Calculated properties

| formula | symmetry | method | remark | result | expt. |
|---|---|---|---|---|---|
| KErS2 | R-3m, no. 166 | r²SCAN+rVV10 | - | phonon cut-off frequency ν_max 307 cm^-1; frequency of the uppermost LO branch as q → 0 307 cm^-1; average phonon wavenumber 175 cm^-1; Debye temp. (from avg. phonon frequency) 336 K; width of the largest phonon bandgap 0 cm^-1; zero-point vibrational energy (ZPVE) 32.6 meV atom⁻¹ | - |
| 39.5SnO2-16.3Ga2O3-30.2ZnO-14SiO2 glass (mol%) | - | DFT-r2SCAN | a learned potential made the glass | low-frequency dielectric constant 12.3 | - |
| Sc3RhGa3Sn2 | P-62m | DFT-r2SCAN | - | reflectivity at 450 nm 52 %; reflectivity at 550 nm 48 %; reflectivity at 633 nm 53 %; reflectivity at 650 nm 53 % | - |
| Ta3MoAl2C2 | P3m1, no. 156 | DFT-PBEsol | - | min. optical phonon freq. at Γ (imag. as negative) 67.45 cm^-1; ρ_ph(300 K) in the ab plane 12.79 μΩ·cm; dimensionless electron–phonon coupling λ_el-ph 0.294; conduction-electron mean free path at 300 K 8.883 nm | - |
| AgTe2Se | I4mm, no. 107 | r²SCAN+rVV10 | - | average QTAIM charge of Ag 0.24 e; average QTAIM charge of Te 0.08 e; average QTAIM charge of Se -0.40 e | - |
| Au3Sn3Sb | P21/m, no. 11 | DFT-r2SCAN | - | DOS(E_F) (with SOC) 0.37 per eV per atom | - |
| HfTi2C | Cmmm, no. 65 | PET-OMAD-S (machine-learned potential) | - | atomic volume 15.2 A^3/atom | - |
| AgSbO3 | C2/m, no. 12 | HISS+SOC | - | theoretical minimum direct energy gap 2.866 eV | AgSbO3 (Fd-3m): band gap = 2.3 eV (powder, spectroscopic ellipsometry) |